{"compound": "trigonal CaCd2P2", "space_group": "P-3m1", "method": "GW (G0W0@PBE)", "computed lowest direct bandgap [eV]": 1.473, "measured": "band gap 1.58 eV (powder, photoluminescence)"}
{"compound": "beta-plumbic oxide", "system": "pressurized to 3 GPa", "method": "WC", "computed E_g [eV]": 0.00, "measured": "PbO2 (β, P42/mnm) at ambient pressure: optical gap 1.7 eV"}
{"compound": "hexagonal NaPSn", "space_group": "P63mc", "method": "DFT (r2SCAN)", "κ_ph anisotropy ratio (max/min, 300 K, r2SCAN-BTE)": 3.26, "lowest principal lattice thermal conductivity at 300 K from the phonon Boltzmann equation with r2SCAN force constants [W/m-K]": 1.50, "mean fractional phonon linewidth at T = 300 K from r²SCAN Boltzmann transport calculations [%]": 2.8, "lattice thermal conductivity along the most conductive direction at 300 K (BTE, r2SCAN) [W/m-K]": 4.90, "Λ_50 at 300 K (phonon BTE, r2SCAN) [nm]": 22.2, "κ_L (avg., isotopically pure, 300 K, r2SCAN-BTE) [W/m-K]": 3.91}
{"compound": "hexagonal ordered InGa0.5Al0.5S3", "space_group": "P-6m2", "method": "MACE-MPA-0+D3(BJ) (machine-learned potential)", "wavenumber of the lowest-lying optical phonon at the Brillouin zone centre (negative if imaginary) [1/cm]": -76.69}